First-principles data

Formula  Symmetry  System  experimental value  Theory  Remark  Semilocal ionisation potential IP = E_vac − EV [eV]  Surface EA (semi-local DFT) [eV]
TiO2 (titania)  C2/m  (110) face  TiO2 (P42/mnm): surface ionisation energy 8.2 eV ((110) face); TiO2 (phase not stated): surface electron affinity 4.8 eV (single crystal, (110) face, derived from measured work function minus bulk Fermi level depth, UPS and conductivity)  DFT-r2SCAN  -  7.67  4.73
(01-114) Sr4Ba3O7 surface  R-3m  -  -  r²SCAN+rVV10  -  3.81  0.80
(131) SnTiPbO6 surface  P21/c  -  -  r²SCAN+rVV10  about 0.3 eV less on a face of like energy  7.90  5.96